Crystal, Space group, Case, experiment, Theory, Remark, Result
ZnSnO3(11-20)/ZnF2(100), -, -, -, r2SCAN+rVV10 with HSE06 band edges, -, valence band lineup (ZnSnO3 measured from ZnF2) 1.18 eV; conduction band lineup (ZnSnO3 measured from ZnF2) -1.83 eV
NbVCl6, P-31m, -, -, r2SCAN+SOC, -, Nb orbital magnetic moment (spin quantization axis along c) -0.003 μ_B; V orbital magnetic moment (spin quantization axis along c) -0.026 μ_B; μ_orb of Nb (spins ∥ [1 −1 0]) -0.048 μ_B; μ_orb of V (spins ∥ [1 −1 0]) -0.018 μ_B
tetragonal RbNaCdTe2, I-4m2, -, -, SevenNet-0+D3(BJ) (machine-learned potential), -, minimum optical phonon frequency ω_min at the Γ point (imaginary modes negative) 46.25 cm-1
tetragonal Mg2HgZnSe4, I-42m, -, -, r2SCAN+rVV10, -, Mg c-axis RMS displacement at 298 K 0.127 Å; rms vibrational amplitude of magnesium in a direction perpendicular to c at 298 K 0.127 Å; Hg c-axis RMS displacement at 298 K 0.176 Å; rms vibrational amplitude of mercury in a direction perpendicular to c at 298 K 0.151 Å; Zn c-axis RMS displacement at 298 K 0.128 Å; rms vibrational amplitude of zinc in a direction perpendicular to c at 298 K 0.126 Å
rhombohedral InGa3AlN5, R3m, under biaxial strain of +0.8% in the (0001) plane, -, DFT (r2SCAN), -, minimum optical phonon frequency ω_min at the Γ point (imaginary modes negative) 69.68 cm-1
rhombohedral Tl2S, R3, -, "band gap = 1.12 eV (anti-CdI2-type superstructure, optical absorption)", DFT (PBEsol), -, calculated bandgap 0.79 eV
tetragonal ordered Sr0.8Ca0.2F2, I4/m, at a temperature of 600 K, -, DFT (r2SCAN), -, "phononic part of the thermal conductivity 2.6 W m⁻¹ K⁻¹; monoisotopic lattice thermal conductivity 2.6 W m⁻¹ K⁻¹; lattice thermal conductivity including grain-boundary scattering (100 nm grains) 2.2 W m⁻¹ K⁻¹; lattice thermal diffusivity (D_lat) 1.0 mm²/s; isochoric heat capacity per unit volume 2.58 MJ/(m³ K); anharmonic linewidth/frequency (heat-capacity-weighted, %) 6.5"
orthorhombic Sc7Co2S2, Imm2, -, -, DFT (r2SCAN), -, N_3d(EF) of Sc in states/(eV·Sc atom) 0.66; N_3d(EF) of Co in states/(eV·Co atom) 0.41; N_3p(EF) of S in states/(eV·S atom) 0.022
Sc3MoO6, R-3, -, -, r2SCAN+U, -, "single-axis rms displacement u_rms (Sc, 0 K) 0.040 Å; single-axis rms displacement u_rms (Mo, 0 K) 0.031 Å; single-axis rms displacement u_rms (O, 0 K) 0.054 Å"
orthorhombic Y2PdPtIn4, Amm2, -, -, DFT (r2SCAN), -, G-modulus 42.3 GPa; E 111 GPa; Poisson's ratio ν 0.31; ρ 8.86 g/cm³; B 94.9 GPa; AU 1.2
cubic PtZr6Cl15, Im-3m, -, -, r2SCAN+rVV10, -, Zr–Cl nearest-neighbor distance 2.56 Å; Pt–Zr nearest-neighbor distance 2.58 Å
monoclinic AuRhTe4, P2/m, -, -, r2SCAN+rVV10, -, heat of formation -0.30 eV/atom
rhombohedral GdOF, -, -, -, DFT (r2SCAN), -, "single-axis rms displacement u_rms (Gd, 0 K) 0.030 Å; single-axis rms displacement u_rms (O, 0 K) 0.054 Å; single-axis rms displacement u_rms (F, 0 K) 0.060 Å"
Tb3WO6(BO3), P63, W vacancy, -, r2SCAN with HSE06 band edges, further charges may be stable; 4f levels left out, transition level (4+/3+) below Ec 4.32 eV; transition level (3+/0) above Ev 1.70 eV; transition level (3+/0) below Ec 3.16 eV; acceptor level (0/-) above Ev 1.86 eV; acceptor level (0/-) below Ec 3.00 eV
trigonal AgScP2Se6, P-31c, -, -, r2SCAN and r2SCAN+rVV10, -, electronic contribution to the dielectric constant 7.61; phonon contribution to the static permittivity 4.24; optical refractive index 2.76; optical anisotropy Δn 0.600; sub-bandgap reflectance 0.219; electronic contribution to the polarizability 39.9 Å³ per formula unit
SrCaSnPbTe4, P2/m, "+3% uniaxial strain along [010], other dimensions held", -, DFT (r2SCAN), -, average electron effective mass 0.23 m₀